r²SCAN predicts that hexagonal lithium niobite (LiNbO2) (space group P6_3/mmc, No. 194) has a mass density at 300 K of 5.66 g/cm3, a B_static of 158 GPa, a bulk modulus (0 K) of 151 GPa, a bulk modulus (300 K) of 148 GPa, an isobaric heat capacity at 300 K of 76.0 J/(mol K) and a heat capacity per unit mass at 300 K of 0.577 J g⁻¹ K⁻¹.

r²SCAN predicts that monoclinic Ba2 O3 Zn1 (space group C2/c, No. 15) has a mass density at 300 K of 6.08 g/cm3, a B_static of 81 GPa, a bulk modulus (0 K) of 79 GPa, a bulk modulus (300 K) of 76 GPa, an isobaric heat capacity at 300 K of 135.0 J/(mol K) and a heat capacity per unit mass at 300 K of 0.348 J g⁻¹ K⁻¹.

r²SCAN predicts that spinel Cu2GeO4 has a mass density at 300 K of 5.73 g/cm3, a B_static of 70 GPa, a bulk modulus (0 K) of 68 GPa, a bulk modulus (300 K) of 63 GPa, an isobaric heat capacity at 300 K of 133.0 J/(mol K) and a heat capacity per unit mass at 300 K of 0.504 J g⁻¹ K⁻¹.

r²SCAN predicts that CaBe2N2 (space group I4/mcm) has a mass density at 300 K of 2.68 g/cm3, a B_static of 99 GPa, a bulk modulus (0 K) of 96 GPa, a bulk modulus (300 K) of 94 GPa, an isobaric heat capacity at 300 K of 77.5 J/(mol K) and a heat capacity per unit mass at 300 K of 0.900 J g⁻¹ K⁻¹.

r²SCAN gives orthorhombic zinc diselenite (ZnSe2O5) (space group Pbcn, No. 60) a mass density at 300 K of 4.63 g/cm3, a B_static of 69 GPa, a bulk modulus (0 K) of 67 GPa, a bulk modulus (300 K) of 65 GPa, an isobaric heat capacity at 300 K of 156.8 J/(mol K) and a heat capacity per unit mass at 300 K of 0.516 J g⁻¹ K⁻¹.

r2SCAN+rVV10 predicts that rhombohedral Bi1 Se3 Si1 (space group R-3, No. 148) has a mass density at 300 K of 5.68 g/cm3, a B_static of 23 GPa, a bulk modulus (0 K) of 23 GPa, a bulk modulus (300 K) of 21 GPa, an isobaric heat capacity at 300 K of 116.5 J/(mol K) and a heat capacity per unit mass at 300 K of 0.245 J g⁻¹ K⁻¹.

r²SCAN gives CaZnSn (space group P63mc) a mass density at 300 K of 5.16 g/cm3, a B_static of 50 GPa, a bulk modulus (0 K) of 49 GPa, a bulk modulus (300 K) of 46 GPa, an isobaric heat capacity at 300 K of 74.1 J/(mol K) and a heat capacity per unit mass at 300 K of 0.331 J g⁻¹ K⁻¹.

r²SCAN gives orthorhombic zinc selenite (ZnSeO3) (space group Pbca, No. 61) a mass density at 300 K of 4.66 g/cm3, a B_static of 46 GPa, a bulk modulus (0 K) of 44 GPa, a bulk modulus (300 K) of 42 GPa, an isobaric heat capacity at 300 K of 97.0 J/(mol K) and a heat capacity per unit mass at 300 K of 0.503 J g⁻¹ K⁻¹. When ZnSeO3 (α) is measured, the density is 3.94 g/cm³.

r²SCAN gives monoclinic Cu6Sn5 a mass density at 300 K of 8.19 g/cm3, a B_static of 93 GPa, a bulk modulus (0 K) of 91 GPa, a bulk modulus (300 K) of 86 GPa, an isobaric heat capacity at 300 K of 277 J/(mol K) and a heat capacity per unit mass at 300 K of 0.285 J g⁻¹ K⁻¹. As measured, it has a bulk modulus of 84.4 GPa (ultrasonic pulse-echo) and a heat capacity of 278.9 J/(mol K) (polycrystal, 295 K, differential scanning calorimetry). As measured, Cu6Sn5 (phase not stated) has a density of 8.28 g/cm³ (298 K).

r²SCAN predicts that Ag2AlBSe4 (space group I-4) has a mass density at 300 K of 5.36 g/cm3, a B_static of 68 GPa, a bulk modulus (0 K) of 67 GPa, a bulk modulus (300 K) of 65 GPa, an isobaric heat capacity at 300 K of 180.0 J/(mol K) and a heat capacity per unit mass at 300 K of 0.317 J g⁻¹ K⁻¹.

r²SCAN gives cubic H1 Pd3 Tl1 (space group Pm-3m, No. 221) a mass density at 300 K of 12.38 g/cm3, a B_static of 150 GPa, a bulk modulus (0 K) of 142 GPa, a bulk modulus (300 K) of 131 GPa, an isobaric heat capacity at 300 K of 126.5 J/(mol K) and a heat capacity per unit mass at 300 K of 0.241 J g⁻¹ K⁻¹.

r2SCAN+U predicts that Ba3NiO4 (space group R-3) has a mass density at 300 K of 5.89 g/cm3, a B_static of 76 GPa, a bulk modulus (0 K) of 74 GPa, a bulk modulus (300 K) of 70 GPa, an isobaric heat capacity at 300 K of 183.2 J/(mol K) and a heat capacity per unit mass at 300 K of 0.343 J g⁻¹ K⁻¹.